LaNi2S6Y [P4/mmm] / PET-MAD-S 1.6 (machine-learned potential) / elastic stiffness constant C11 -25.70 GPa / elastic stiffness constant C12 278.4 GPa / elastic stiffness constant C13 73.74 GPa / elastic stiffness constant C33 171.4 GPa / elastic stiffness constant C44 -10.53 GPa
CuPtTiW [P4mm] / DFT-PBEsol (remark: doubtful: the cell is unstable against strain in DFT) / elastic stiffness constant C11 209.1 GPa / elastic stiffness constant C12 268.8 GPa / elastic stiffness constant C13 182.1 GPa / elastic stiffness constant C33 327.9 GPa / elastic stiffness constant C44 98.23 GPa
AsHgZn [F-43m] / DFT-PBEsol (remark: doubtful: the cell is unstable against strain in DFT) / elastic stiffness constant C11 43.57 GPa / elastic stiffness constant C12 68.50 GPa / elastic stiffness constant C44 -50.78 GPa
ordered PtGe0.5Si0.5 [P4/mmm] / DFT-PBEsol (remark: doubtful: the cell is unstable against strain in DFT) / elastic stiffness constant C11 198.8 GPa / elastic stiffness constant C12 159.2 GPa / elastic stiffness constant C13 133.9 GPa / elastic stiffness constant C33 143.8 GPa / elastic stiffness constant C44 -18.14 GPa
Si2VZr [P4/mmm] / SevenNet-l3i5 (machine-learned potential) / elastic stiffness constant C11 163.2 GPa / elastic stiffness constant C12 168.6 GPa / elastic stiffness constant C13 30.27 GPa / elastic stiffness constant C33 301.7 GPa / elastic stiffness constant C44 -12.02 GPa
WPdSi [F-43m] / PET-OMat-S (machine-learned potential) (remark: doubtful: the cell is unstable against strain in DFT) / elastic stiffness constant C11 107.4 GPa / elastic stiffness constant C12 180.0 GPa / elastic stiffness constant C44 -61.96 GPa
dibarium nitride [R-3m] / PET-OMAD-S (machine-learned potential) / elastic stiffness constant C11 43.42 GPa / elastic stiffness constant C12 18.12 GPa / elastic stiffness constant C13 0.04 GPa / elastic stiffness constant C33 -0.08 GPa / elastic stiffness constant C44 -0.05 GPa
B2 titanium monoaluminide, at the lattice parameters of TiMo / MACE-MPA-0 (machine-learned potential) / elastic stiffness constant C11 50.81 GPa / elastic stiffness constant C12 134.4 GPa / elastic stiffness constant C44 81.94 GPa
Al2Sn [Fm-3m] / DFT-PBE (remark: doubtful: the cell is unstable against strain in DFT) / elastic stiffness constant C11 31.09 GPa / elastic stiffness constant C12 50.10 GPa / elastic stiffness constant C44 -8.29 GPa
LiNi2Sn [Fm-3m] / PET-OMAD-S (machine-learned potential) / elastic stiffness constant C11 112.5 GPa / elastic stiffness constant C12 122.3 GPa / elastic stiffness constant C44 72.15 GPa
Li2SiN2 [I4/mmm] / PET-MAD-S 1.6 (machine-learned potential) / elastic stiffness constant C11 63.94 GPa / elastic stiffness constant C12 19.04 GPa / elastic stiffness constant C13 35.04 GPa / elastic stiffness constant C33 149.9 GPa / elastic stiffness constant C44 -3.17 GPa
InMnH3 [R3m] / DFT-PBEsol (remark: doubtful: the cell is unstable against strain in DFT) / elastic stiffness constant C11 169.3 GPa / elastic stiffness constant C12 91.30 GPa / elastic stiffness constant C13 87.35 GPa / elastic stiffness constant C33 144.6 GPa / elastic stiffness constant C44 3.45 GPa
fluorite-type niobium dihydride / PET-OMAD-S (machine-learned potential) / elastic stiffness constant C11 184.6 GPa / elastic stiffness constant C12 193.2 GPa / elastic stiffness constant C44 26.25 GPa
PbSe2Zn [P-4m2] / PET-MAD-S 1.6 (machine-learned potential) (remark: doubtful: the cell is unstable against strain in DFT) / elastic stiffness constant C11 56.43 GPa / elastic stiffness constant C12 25.23 GPa / elastic stiffness constant C13 38.49 GPa / elastic stiffness constant C33 71.37 GPa / elastic stiffness constant C44 -48.47 GPa
MgNb [Pm-3m] / DFT-PBE (remark: doubtful: the cell is unstable against strain in DFT) / elastic stiffness constant C11 40.54 GPa / elastic stiffness constant C12 124.9 GPa / elastic stiffness constant C44 65.85 GPa
CsCl-type AgMg / EAM (force field) / elastic stiffness constant C11 72.96 GPa / elastic stiffness constant C12 76.47 GPa / elastic stiffness constant C44 50.64 GPa; vs observed: C11 = 83.8 GPa (single crystal, 300 K, ultrasonic pulse-echo), C12 = 56.4 GPa (at 300 K, by ultrasonic pulse-echo, on a single crystal), C44 = 51.7 GPa (beta', single crystal, 77 K)
C2HfSi [R3m] / DFT-PBEsol (remark: doubtful: the cell is unstable against strain in DFT) / elastic stiffness constant C11 295.2 GPa / elastic stiffness constant C12 99.20 GPa / elastic stiffness constant C13 101.4 GPa / elastic stiffness constant C33 376.6 GPa / elastic stiffness constant C44 -12.51 GPa